DFT results

At the PBEsol level, rock-salt lead(II) telluride (Fm-3m) shows an average volume per atom of 33.4 Å^3/atom. Experimentally, it has a volume of 33.90 Å³/atom (diffraction).
At the rev-vdW-DF2 level, β-gallium(II) selenide (P6<sub>3</sub>/mmc) shows an average volume per atom of 25.1 Å^3/atom. As measured, GaSe (P63/mmc) has a volume of 24.13 Å³/atom (diffraction).
At the r2SCAN level, orthorhombic MgCoNi (Amm2) shows an average volume per atom of 13.0 Å^3/atom.
At the GFN1-xTB (tight binding) level, 2H-Si<sub>0.5</sub>Ge<sub>0.5</sub> shows an average volume per atom of 23.2 Å^3/atom.